First-principles data

We ran HSE06 on Pb2SnIF5 (Cm) and found that its calculated energy gap is 3.46 eV.

We ran r2SCAN+rVV10 on PdPtGe₂Se₂ (P2₁, #4) and found that its calculated energy gap is 0.28 eV.

We ran LDA on the Ba-Au compound BaAu₅ (P6/mmm, #191) and found that its calculated energy gap is 0.00 eV. As measured, BaAu5 (P6/mmm) has a band gap of 0 eV (a metal, no gap).

When La₂TaReN₆ (lanthanum tantalum rhenium nitride) (R3, #146) is calculated with HSE06, the calculated energy gap is 1.68 eV.

When rocksalt MgSe is calculated with GW (G₀W₀@PBE), the calculated energy gap is 2.98 eV. In the lab, MgSe (zinc blende, F-43m) shows a band gap of 4.05 eV (300 K).

We ran PBEsol on sphalerite ZnSe (at 3 GPa) and found that its calculated energy gap is 1.41 eV. As measured, ZnSe (F-43m) at ambient pressure has a band gap of 2.82 eV.

We ran PBEsol on γ-CuTi-type ZrAg (at 6 GPa) and found that its calculated energy gap is 0.00 eV.

We ran r2SCAN+U on Ni₈O₉ (nickel oxide) (Cm, #8) and found that its calculated energy gap is 0.00 eV.

When (NF₄)(HF₂) (I4̄m2, #119) is calculated with r2SCAN+D3, the calculated energy gap is 3.31 eV.

When rocksalt MgS (+2% strain applied along the [001] axis) is calculated with GW (G₀W₀@PBE), the calculated energy gap is 4.10 eV.

When SnSiO4 (C2) is calculated with HSE06@PBE, the calculated energy gap is 4.66 eV.

We ran HSE06 on CeMgF6 (Fm-3m) and found that its calculated energy gap is 5.25 eV.

When HT-LiCoO₂ is calculated with HSE06, the calculated energy gap is 4.14 eV.

We ran HSEsol on LiBaInAs₂ (lithium barium indium arsenide) (I4̄m2, #119) and found that its calculated energy gap is 0.81 eV.

We ran HSE06 on Li₂TiO₃ (lithium titanium oxide) (C2/m, #12) and found that its calculated energy gap is 4.72 eV.

When LuO(NO3) (Aem2) is calculated with r2SCAN+D3, the calculated energy gap is 3.17 eV.

We ran PBE on the Mo-Al compound Mo₃Al₅ (P4/mmm, #123) and found that its calculated energy gap is 0.00 eV.

We ran HSE06@PBE on NaYSe2 (R-3m) and found that its calculated energy gap is 2.78 eV.

We ran GW (G₀W₀@r2SCAN) on K6MgSi8 (R-3) (start: r²SCAN) and found that its calculated energy gap is 2.77 eV.

We ran PBEsol+D3(BJ) on InAl₃SbAs₃ (Cm, #8) and found that its calculated energy gap is 0.85 eV.

When CsH₂PO₄ (Fdd2, #43) is calculated with DD-r2SCANH with spin-orbit coupling, the calculated energy gap is 9.77 eV.

We ran HSE06 on BaAg₂GeS₄ (I4̄2m, #121) and found that its calculated energy gap is 1.69 eV. In the lab, it shows a band gap of 2.02 eV (powder, UV-Vis-NIR diffuse reflectance).

When KBi₃O₄I₂ (Cm, #8) is calculated with DD-RSH-CAM with spin-orbit coupling, the calculated energy gap is 2.71 eV.

We ran HSE06 on zincblende SiGe and found that its calculated energy gap is 1.15 eV. In experiments on Si0.5Ge0.5 (alloy, amorphous), the optical gap is 1.45 eV (film, hydrogenated a-Si,Ge:H, about 50 at.% Ge, glow discharge, Tauc plot).

We ran HSE06@PBE on CsO (cesium oxide) (Immm, #71) (+2.4% (001) biaxial strain) and found that its calculated energy gap is 3.27 eV.

We ran PBE on MgMnS2 (P-4m2) and found that its calculated energy gap is 2.09 eV.

When MgTi3B8 (P6/mmm) is calculated with PBEsol, the calculated energy gap is 0.00 eV.

When ScHfNiC₃ (scandium hafnium nickel carbide) (P4/nmm, #129) is calculated with r2SCAN, the calculated energy gap is 0.00 eV.

We ran GW (G₀W₀@r2SCAN) on HB3O5 (P21) and found that its calculated energy gap is 10.94 eV.

When NaTiSe₂ (sodium titanium selenide) (R3̄m, #166) (in the NaTiS₂ lattice) is calculated with LDA, the calculated energy gap is 0.00 eV.

When BiNbS₂ (bismuth niobium sulfide) (R3m, #160) is calculated with PBEsol, the calculated energy gap is 0.00 eV.

We ran HSE06@PBE on vacancy-ordered double perovskite Rb₂SnCl₆ (Fm3̄m, #225) (at 1.5 GPa) and found that its calculated energy gap is 3.75 eV. As measured, Rb2SnCl6 (Fm-3m) at ambient pressure has an optical gap of 4.42 eV (powder, diffuse reflectance).